First-principles data

According to MACE-MPA-0 (machine-learned potential), tetragonal NbRh₈ (space group I4/mmm, #139) has a K0 of 268 GPa. According to r2SCAN, tetragonal V₂CrCoIr₂Al₂ (space group P4̄m2, #115) has a K0 of 209 GPa. According to r2SCAN, cubic GeV₂O₄ (space group Fd3̄m, #227) has a K0 of 193 GPa. According to r2SCAN, orthorhombic BaCu₂Zn₅ (space group Immm, #71) has a K0 of 48 GPa. According to r2SCAN, trigonal Mg₄As₂O₉ (space group P3̄c1, #165) has a K0 of 166 GPa. According to rVV10, PtMo2S3Se3 (space group P3m1) has a K0 of 47 GPa. According to PBEsol, zincblende silver bromide has a K0 of 37 GPa. In the lab, AgBr (Fm-3m) shows a bulk modulus of 37.77 GPa (isothermal). According to r2SCAN, hexagonal tantalum carbide (space group P6₃/mmc, #194) (nonmagnetic calculation) has a K0 of 333 GPa. Experiment gives TaC (Fm-3m) a bulk modulus of 344 GPa (room-temperature experiment of Brown et al. 1966). According to r2SCAN, orthorhombic Ca₃Cu₂Ga₉ (space group Immm, #71) has a K0 of 68 GPa. At the r2SCAN level, tetragonal SiS2 (space group I-42d) shows a K0 of 30 GPa. According to PBEsol, NiAs-type magnesium telluride has a K0 of 50 GPa. At the r2SCAN level, tetragonal BaLaRu₂Ge₂ (space group P4mm, #99) shows a K0 of 42 GPa. According to r2SCAN, tetragonal Pd₄AgAl₅ (space group P4/mmm, #123) has a K0 of 154 GPa. At the r2SCAN level, tetragonal ScMg₂Zn (space group I4/mmm, #139) shows a K0 of 55 GPa. At the r2SCAN+rVV10 level, Sb4SiSe8 (space group F-43m) shows a K0 of 37 GPa. According to r2SCAN, MgPd3Zn2 (space group P4/mmm) has a K0 of 136 GPa. At the PBEsol level, BaSr2Y (space group P4/mmm) shows a K0 of 15 GPa. According to r2SCAN+rVV10, tetragonal Ba₅Bi₂OTe (space group P4/mmm, #123) has a K0 of 35 GPa. According to r2SCAN+rVV10, orthorhombic BaNiBi₂ (space group Cmcm, #63) has a K0 of 55 GPa. According to r2SCAN, tetragonal PdPt₂Cu (space group P4/mmm, #123) has a K0 of 221 GPa. At the r2SCAN level, HfZrGe2Sb2 (space group P4mm) shows a K0 of 107 GPa. At the r2SCAN level, cubic LaMgAgGa (space group F4̄3m, #216) shows a K0 of 61 GPa. According to r2SCAN, tetragonal MnCo₂GaC (space group P4/mmm, #123) has a K0 of 144 GPa. According to r2SCAN+rVV10, monoclinic TiNbS₄ (space group P2/m, #10) has a K0 of 44 GPa.